- C15 LuNi2: DFT (PBEsol) density of electronic states g(E) within roughly 0.2 eV on either side of the Fermi level 0.622 states/eV per atom, VRH shear modulus G 60.08 GPa, VRH-averaged elastic modulus E 158.3 GPa, elastic stiffness constant C11 203.8 GPa, elastic stiffness constant C12 115.5 GPa, elastic stiffness constant C44 73.80 GPa
- Y-Ni-Zn compound Y2Ni6Zn11 [R-3m, no. 166]: r2SCAN meta-GGA crystal density 7.75 g/cm^3, cohesion energy 3.03 eV per atom, total DOS at the Fermi energy 0.57 per eV per atom
- KCu4S3 (potassium copper sulfide) [P4/mmm, no. 123]: HSEsol net magnetic moment μ 0.0 μB per atom
- CsGdO2 (cesium gadolinium oxide) [P63/mmc, no. 194]: r2SCAN meta-GGA maximum on-site magnetic moment 6.87 μ_B, saturation magnetic polarisation Js 0.00 T, energy change from FM to the most stable non-FM ordering -4 meV per magnetic atom
- Al-Ir compound AlIr [R-3m, no. 166]: DFT-LDA calculated bandgap energy 0.0 eV
- BaSiO3 [P212121]: r2SCAN+U ΔSCF, scaled to measurement lowest Eu²⁺ 4f–5d absorption energy 2.92 eV, 5d → 4f emission energy Eem of Eu²⁺ 1.81 eV
- CsLiCl2 (cesium lithium chloride) [P4/nmm, no. 129]: r2SCAN meta-GGA crystal density 3.07 g/cm^3, signed distance to the hull of all other phases (positive above) 7 meV per atom, cohesion energy 3.38 eV per atom
- zinc-blende cadmium(II) telluride, +3% [001] uniaxial strain: PBEsol on HSE06 bands + SOC μn (directional avg., T = 300 K) 1293 cm² V⁻¹ s⁻¹, electron mobility along the stress direction at 300 K 1290 cm² V⁻¹ s⁻¹, average electron mobility perpendicular to the stress at 300 K 1295 cm² V⁻¹ s⁻¹, orientation-averaged mobility of holes at 300 K 135.6 cm² V⁻¹ s⁻¹, μp (∥ stress, 300 K) 101.6 cm² V⁻¹ s⁻¹, μp (⊥ stress, avg., 300 K) 152.5 cm² V⁻¹ s⁻¹ [measured: unstrained CdTe (F-43m): electron mobility = 1100 cm²/(V s) (300 K), hole mobility = 100 cm²/(V s) (295 K)]
- MnVSe2 (manganese vanadium selenide) [P-3m1, no. 164]: r2SCAN meta-GGA net magnetic moment μ 0.0 μB per atom
- CsK2P (cesium potassium phosphide) [Fm-3m, no. 225]: r2SCAN meta-GGA crystal density 3.01 g/cm^3, signed distance to the hull of all other phases (positive above) 18 meV per atom, cohesion energy 1.76 eV per atom
- B2 LuHg: DFT (PBEsol) V/N 23 Å³/atom [measured: volume = 23.46 Å³/atom (diffraction)]
- ZrWAlC (zirconium tungsten aluminum carbide) [P63mc, no. 186]: r2SCAN meta-GGA room-temperature resistivity 41 μΩ·cm
- Ga-doped Ge (10^20.25 cm⁻³) grown at 900 °C: VASP (PBEsol with hybrid band edges) log₁₀ of the free-hole density nh in cm⁻³ 20.25
- LaTiVO6 (lanthanum titanium vanadium oxide) [Cm, no. 8]: HSE06 hybrid DFT calculated bandgap energy 3.4 eV
- Ca-Mg-Bi compound CaMg2Bi2 [P-3m1, no. 164], at 2 GPa: GW (G0W0 from PBEsol) calculated Eg^dir 1.243 eV
- tetragonal yttrium dicarbide, at 6 GPa: r2SCAN meta-GGA density of electronic states g(E) within roughly 0.2 eV on either side of the Fermi level 0.238 states/eV per atom, mean carrier speed at the Fermi energy 9.915 10⁵ m/s, ħω_p (directional average) 7.220 eV, free-carrier plasma energy in the ab plane 6.665 eV, intraband plasma frequency ωp (E ∥ c) 8.217 eV, direction-averaged resistivity scaling figure of merit (ρ0λ) 10.18 10⁻¹⁶ Ω m²
- Ag2F5 (silver fluoride) [C2/m, no. 12]: r2SCAN meta-GGA maximum on-site magnetic moment 0.33 μ_B
- As3 In4 N1 [P-43m, no. 215]: PBE+D3(BJ) (remark: doubtful: it includes the strain energy of another functional's geometry) excess enthalpy over a mechanical mixture of F-43m InAs and F-43m InN 118.9 meV per atom
- Ti2ZnB2 (titanium zinc boride) [Cmmm, no. 65]: r2SCAN meta-GGA room-temperature resistivity 15 μΩ·cm
- wurtzite aluminium antimonide: TPSS me* 0.16 m_e [measured: AlSb (F-43m): electron mass = 0.3 m_e (approximate)]
- Ti2MoB6 (titanium molybdenum boride) [R-3m, no. 166]: DFT (PBE) E_form -0.8 eV per atom
- Ge2 Mn1 O6 Zn1 [C2/c, no. 15]: r2SCAN+U+rVV10 maximum on-site magnetic moment 4.22 μ_B, saturation magnetic polarisation Js 0.00 T, energy change from FM to the most stable non-FM ordering -14 meV per magnetic atom
- CsRbSn2Br6 (cesium rubidium tin bromide) [Fm-3m, no. 225]: HSEsol E_form -1.3 eV per atom
- LiBi3O6 (lithium bismuth oxide) [P21/c, no. 14]: HSE06 hybrid DFT calculated minimum direct band gap 2.86 eV